| crystal | space group | system | theory | remark | result | experiment |
|---|---|---|---|---|---|---|
| monoclinic Dy₂CoGe₂ | C2/m, no. 12 | - | DFT-r2SCAN | - | second-order elastic constant C44 61.7 GPa; second-order elastic constant C55 49.7 GPa; second-order elastic constant C66 71.3 GPa; second-order elastic constant C15 -2.8 GPa; second-order elastic constant C25 0.1 GPa; second-order elastic constant C35 6.4 GPa | - |
| rhombohedral KYbS₂ | R-3m, no. 166 | evaluated at temperature T = 300 K | DFT-r2SCAN | - | median group velocity of heat-carrying phonons along the direction of lowest thermal conductivity 1.6 km s⁻¹; κ-weighted median phonon lifetime for transport along the least conductive direction 34 ps | - |
| alpha-quartz SiO2 | P3221 | S on O's site | DFT-HSE06 | - | ε(+/0) − E_v 1.55 eV; E_c − ε(+/0) 6.23 eV | - |
| cubic MgSc₂Au | Fm-3m, no. 225 | - | PET-OMAD-S (machine-learned potential) | - | B_0 79 GPa | - |
| orthorhombic Ti₄GaC₂ (021) surface | Cmcm, no. 63 | top layer Ga, then Ti and, on the other side, top layer Ti, then C | DFT-r2SCAN | - | surface energy averaged over both terminations 2.62 J/m^2; azimuthally averaged mean surface stress (tensile > 0) 2.2 N/m | - |
| tetragonal trinickel phosphide (110) with a hexagonal magnesium (0001) overlayer | - | - | r2SCAN+rVV10 | - | work of separation W_sep 2.24 J/m^2; shortest film–substrate distance 2.42 Å; work function difference (Mg minus Ni₃P) -1.01 eV | - |
| tetragonal AcBiV₂O₈ | I-4m2, no. 119 | - | DFT-r2SCAN | - | effective mass of electrons 1.70 mₑ | - |
| orthorhombic Pt₅Cu | Cmmm, no. 65 | - | DFT-r2SCAN | - | density of states at the Fermi level with spin-orbit coupling 0.91 per eV per atom; cohesion energy calculated with SO coupling 5.03 eV/atom | - |
| WNi6Al | P4/mmm | - | r2SCAN, at 300 K with vibrations | - | mean atomic volume at T = 300 K (r²SCAN, lattice vibrations included) 11.41 Å³ per atom | - |
| cubic W₃Ir₂N | P4₁32, no. 213 | - | DFT-r2SCAN | - | partial DOS of W 5d states at E_F per eV and W atom 0.80; partial DOS of Ir 5d states at E_F per eV and Ir atom 0.78; partial DOS of N 2p states at E_F per eV and N atom 0.14 | - |
| hexagonal CaSiTeO₆ | P6₃22, no. 182 | - | DFT-r2SCAN | - | computed smallest direct band-gap energy E_g,dir 4.54 eV | - |
| Ti4Mo2C3P3 | C2/c | - | DFT-r2SCAN | - | second-order elastic constant C44 198 GPa; second-order elastic constant C55 199 GPa; second-order elastic constant C66 126 GPa; second-order elastic constant C15 -1.6 GPa; second-order elastic constant C25 0.4 GPa; second-order elastic constant C35 -3.3 GPa | - |
| monoclinic RbSnICl₂ | P2₁/m, no. 11 | - | r2SCAN+rVV10 | - | Sn–Cl nearest-neighbor distance 2.49 Å; Sn–I nearest-neighbor distance 3.01 Å; Rb–Cl nearest-neighbor distance 3.28 Å | - |
| CaMnNCl | Pmmn | - | HSE06+D3 | relaxed again to a c axis 7% shorter than its try's | position of the strongest Raman peak (HSE06) 539 cm-1; HSE06 differential Raman cross section per unit volume of the most intense peak above 50 cm⁻¹ 960.9 10⁻⁹ per cm and steradian; sum of HSE06 scattering efficiencies of all Raman peaks above 50 cm⁻¹ excluding longitudinal optical phonons 1346.5 10⁻⁹ per cm and steradian; area of the dominant Raman line normalised to that of the whole spectrum, from the HSE06 hybrid functional 71 %; highest Γ-point phonon frequency without LO–TO splitting (HSE06) 539 cm-1 | - |
| monoclinic IGZO | P2/m, no. 10 | nitrogen substitutional on oxygen complexed with the oxygen vacancy (N(O)–V(O)), ordered alloy phase | DFT-HSE06 | the host may rearrange around N_O–v_O(+4); N_O–v_O(+4) may not be converged | ε(4+/2+) − E_v 0.73 eV; E_c − ε(4+/2+) 2.25 eV | - |
| huntite CaMg₃(CO₃)₄ | - | aluminum substitutional on magnesium (Al(Mg)) | r2SCAN with HSE06 band edges | - | number of singly occupied orbitals in the +1 charge state 0.00; number of singly occupied orbitals in the 0 charge state 1; number of singly occupied orbitals in the -1 charge state 0.00; number of singly occupied orbitals in the -2 charge state 1; number of singly occupied orbitals in the -3 charge state 0.00 | - |
| orthorhombic MgFeB₁₄ | Imma, no. 74 | - | DFT-HSE06 | - | computed smallest direct band-gap energy E_g,dir 1.53 eV | - |
| tetragonal Sr₂TcO₄ | I4/mmm, no. 139 | - | DFT-r2SCAN | - | volume per atom 13.9 Å³ per atom | - |
| trigonal Tl₃Mg₂NiF₉ | P-3m1, no. 164 | - | r2SCAN+U | - | mean atomic spin moment of nickel including its induced spin density 2 Bohr magnetons | - |
| monoclinic Rb₂Pb₃Te₅ | C2/m, no. 12 | with the lattice vectors of Rb₂Ge₃Te₅ | DFT-r2SCAN | - | θ_D from the mean sound velocity 106.8 K | - |
| orthorhombic calcium zirconate | - | evaluated at temperature T = 600 K | DFT-r2SCAN | - | cubic-to-harmonic force ratio in percent at classical thermal displacements 21; percentage contribution of four-phonon processes to the scattering of heat-carrying phonons 22; percentage contribution of tunneling to thermal conductivity 36 | - |
| rhombohedral ZnIn2S4 | R3m | +1% biaxial strain in the (0001) plane | HSE06+D3 | - | volume per atom 23.1 Å³ per atom | unstrained ZnIn2S4 (R3m): volume = 22.65 Å³/atom (diffraction) |
| hexagonal Co₃InSn₂ | P6/mmm, no. 191 | - | DFT-r2SCAN | - | cobalt 3d occupation number per atom 7.9; Co 3d-band center vs. E_F (occupied states) -1.84 eV; indium 5s occupation number per atom 1.4; In 5s-band center vs. E_F (occupied states) -5.51 eV; indium 5p occupation number per atom 2.1; In 5p-band center vs. E_F (occupied states) -3.01 eV | - |
| orthorhombic MgTa₃O₈ | Immm, no. 71 | - | DFT-r2SCAN | - | width of the transparency window above the lowest plasmon 0.00 eV; width of the hyperbolic energy window 0.34 eV; C* 8; L* colour parameter 37; CIELAB a* 1; CIELAB b* -8 | - |